Calculated properties

1. AgP10 (P-1): r²SCAN+rVV10 valence band DOS mass 3.4 m_0, N<sub>V</sub> (300 K) 1.6e+20 cm⁻³, splitting of the top two valence bands 0.19 eV
2. alpha-elemental gadolinium: hybrid DFT (HSE06) average volume per atom 34.8 Å^3/atom; vs measured: volume 33.05 Å³/atom (106 K, diffraction)
3. Y<sub>5</sub>Pb<sub>4</sub> (Cmce, no. 64): DFT (r2SCAN) average volume per atom 29.7 Å^3/atom
4. MnCo2Al, (110) film, about 10 Å thick, with Sn for the outermost Al: DFT (LDA) work function 4.66 eV
5. CaZnSe2 (Pmn21): r²SCAN+rVV10 r2SCAN Boltzmann-transport lattice thermal conductivity κ<sub>l</sub> along the best-conducting direction at 300 K 3.84 W/(m K)
6. Ta5Se2 (I4/mmm): rev-vdW-DF2 IP of the freestanding monolayer 4.06 eV, vacuum level difference across the freestanding monolayer 0.00 eV, computed band gap increase from bulk to freestanding monolayer 0.00 eV, isolated-layer net areal moment density m/A 0 μB per nm²
7. La<sub>2</sub>RhPdB<sub>2</sub>N<sub>2</sub> (P-4m2, no. 115): hybrid DFT (HSE06) (remark: without LO-TO splitting) ω<sub>max</sub>(Γ) 1049 1/cm
8. KBr<sub>2</sub>F<sub>8</sub> (C2/m, no. 12): r²SCAN+rVV10 (remark: has imaginary modes; without LO-TO splitting) ω<sub>max</sub>(Γ) 561 1/cm
9. VCr<sub>2</sub>B<sub>2</sub> (P4/mbm, no. 127): DFT (r2SCAN) (remark: metallic, and in good metals electrons carry most of the heat) ratio of bulk to shear moduli (K/G) 1.41, longitudinal wave speed c<sub>L</sub> 9.53 km s⁻¹, sound velocity v<sub>T</sub> (shear mode) 5.75 km s⁻¹, mean acoustic wave velocity 6.36 km s⁻¹, Debye temperature θ<sub>D</sub> 907 K, κ<sub>ph</sub>,min 2.7 W/(m K)
10. PrNiGe (P6<sub>3</sub>/mmc, no. 194), without spin polarization: DFT (r2SCAN) average volume per atom 20.6 Å^3/atom
11. InAlTe<sub>3</sub> (Cc, no. 9), interstitial Te (Te<sub>i</sub>): r²SCAN+rVV10 with HSE06 band edges zero-phonon line energy E<sub>ZPL</sub> for capture of a hole by the defect with charge -2 1.25 eV, reorganisation energy λ for hole capture by a centre of charge -2 0.77 eV, E<sub>em</sub> (radiative h⁺ capture, initial charge -2) 0.49 eV, emission FWHM at 300 K for hole capture in charge state -2 0.47 eV
12. monoclinic Ni<sub>3</sub>Sn<sub>4</sub>(100) deposited on trigonal CaSb<sub>2</sub>O<sub>6</sub>(10-12): r²SCAN+rVV10 (remark: this method failed a lab check: work of separation) separation work 1.52 J/m²
13. C<sub>13</sub>H<sub>10</sub>BrClN<sub>2</sub>PdS (P-1, no. 2): r²SCAN+rVV10 Br quadrupolar coupling constant C<sub>Q</sub> (absolute value) 244 MHz, highest zero-field quadrupole resonance frequency of the Br nuclei 125 MHz, V<sub>zz</sub> at the Cl nucleus 33.7 ×10²¹ V/m², quadrupole asymmetry parameter for chlorine 0.16, Cl quadrupolar coupling constant C<sub>Q</sub> (absolute value) 66.7 MHz, highest zero-field quadrupole resonance frequency of the Cl nuclei 33.5 MHz
14. La<sub>2</sub>Pt<sub>4</sub>Ge<sub>3</sub>As (P-4m2, no. 115): DFT (r2SCAN) average volume per atom 19.6 Å^3/atom
15. K2BaTa2O7 (I4/mmm): DFT (PBEsol) elastic-constant Debye temperature T<sub>D</sub> 410.4 K
16. CoFe(PO<sub>4</sub>)<sub>2</sub> (P2<sub>1</sub>/m, no. 11): r²SCAN+U K<sub>0</sub> 62 GPa
17. W2MoSe2S4 (P-6m2), Mn on W's site, in the growth that favours it most: r²SCAN+rVV10 with HSE06 band edges defect formation energy at the valence band maximum (q = +1) 1.79 eV, defect formation energy at the valence band maximum (q = 0) 1.90 eV, defect formation energy at the valence band maximum (q = -1) 2.82 eV
18. Sb<sub>11</sub>S<sub>18</sub> (P1, no. 1): r²SCAN+rVV10 elastic tensor component C<sub>24</sub> -1.9 GPa, elastic tensor component C<sub>25</sub> 0.7 GPa, elastic tensor component C<sub>26</sub> -13.5 GPa, elastic tensor component C<sub>34</sub> -0.5 GPa, elastic tensor component C<sub>35</sub> 10.9 GPa, elastic tensor component C<sub>36</sub> -4.7 GPa
19. Cu2InGaTe4 (I-42m): r²SCAN+D3(BJ)-ATM+SOC enthalpy of formation -0.32 eV/atom
20. MnCuSi<sub>2</sub>P<sub>4</sub> (I-4, no. 82): DFT (r2SCAN) max. atomic moment 3.76 μB, magnetisation μ<sub>0M</sub> 0.31 T, magnitude of the spin polarization at the Fermi level 100 %, min(E<sub>non</sub>-FM) − E<sub>FM</sub> 36 meV per magnetic atom
21. MoTiSiGe3 (C2), -2.25% biaxial strain in the (010) plane: PET-MAD-S 1.6 (machine-learned potential) lowest optical phonon frequency at Γ (imaginary shown as negative) 130.9 1/cm
22. BiZrO<sub>4</sub> (P-1, no. 2): DFT (r2SCAN) per-atom electron population of the occupied O(2p) states 4.9, centroid of the occupied O 2p PDOS (E<sub>VBM</sub> = 0) -2.59 eV
23. YZr<sub>3</sub>C<sub>2</sub>S<sub>2</sub> (P3m1, no. 156), N substitutional on C (N<sub>C</sub>) (next to 6 Zr), sublattice concentration 1/8: DFT (r2SCAN) substitutional energy -1.30 eV
24. InSb<sub>2</sub>Te<sub>4</sub> (R-3m, no. 166): DFT (r2SCAN) relative width of the superconducting gap distribution on the Fermi surface (r2SCAN functional) 18 %, intrinsic coherence length ξ<sub>0</sub> from r²SCAN 37 nm, intrinsic London penetration depth calculated with r²SCAN 118 nm, r2SCAN-calculated λ × mean-squared phonon energy 67 meV², α²F-weighted log-average phonon energy from r2SCAN 5.9 meV, thermodynamic critical magnetic field at 0 K 55 mT
25. YRh<sub>2</sub>Ge<sub>2</sub> (P4/nmm, no. 129): DFT (r2SCAN) bare plasma frequency ω<sub>pl</sub> 4.32 eV, Fermi-surface rms average of v<sub>F</sub> 4.82 ×10⁵ m/s, bulk resistivity × electron mean free path 13.7 ×10⁻¹⁶ Ω m², smallest principal plasma frequency 3.22 eV, maximum plasma frequency 4.77 eV, product of bulk resistivity and mean free path (ρ<sub>0λ</sub>) along the optimal axis 11.5 ×10⁻¹⁶ Ω m²
26. Cmcm SnSe(010) on Pnnm RuAs2(101): r²SCAN+rVV10 separation work 1.26 J/m², shortest interatomic distance across the interface 2.67 angstrom, interface dipole -0.48 eV
27. V<sub>2</sub>Mo<sub>2</sub>O<sub>11</sub> (R-3m, no. 166), holes: r²SCAN + spin-orbit coupling (remark: The undoped crystal's own electrons and holes change the coefficient by 10 μV/K or more up to 10¹⁸ per cm³ at 600 K and up to 10¹⁹ at 900 K, and the second set's often at heavier doping and lower temperature too. Those values, of which some even have their sign reversed, hang on the gap, and on giving electrons and holes the same relaxation time. r2SCAN usually makes a gap too narrow. HSE06 gives these bands a gap of 1.74 eV) maximum PF/τ at 300 K 22 ×10¹⁰ W/(m K² s), maximum PF/τ at 600 K 31 ×10¹⁰ W/(m K² s), maximum PF/τ at 900 K 34 ×10¹⁰ W/(m K² s)
28. Rb<sub>2</sub>Si<sub>4</sub>O<sub>9</sub> (P6<sub>3</sub>/m, no. 176), gap: G0W0, wavelength: 193, thickness: 500: r²SCAN with independent particles and G0W0's gap, where absorption reaches 1 per μm (remark: by direct transitions alone, 1.29 eV above the indirect gap) E(α = 1 μm⁻¹) 9.56 eV
29. C<sub>12</sub>H<sub>9</sub>Cl<sub>2</sub>CuN<sub>3</sub>S (Cc, no. 9): r²SCAN+rVV10 enthalpy of formation -0.07 eV/atom
30. orthorhombic MgGeN2 (Pna21): DFT (r2SCAN) s<sub>11</sub>(0 K) 4.55 1/TPa, s<sub>22</sub>(0 K) 4.96 1/TPa, s<sub>33</sub>(0 K) 4.06 1/TPa, s<sub>12</sub>(0 K) -1.87 1/TPa, s<sub>13</sub>(0 K) -0.55 1/TPa, s<sub>23</sub>(0 K) -1.19 1/TPa
31. La<sub>2</sub>YAl (P4/mmm, no. 123): DFT (r2SCAN) enthalpy of formation -0.20 eV/atom
32. BaIrNiAu (R3m): MACE-MPA-0 (machine-learned potential) elastic constant C<sub>44</sub> 10.79 GPa, Hill-averaged Poisson ratio 0.330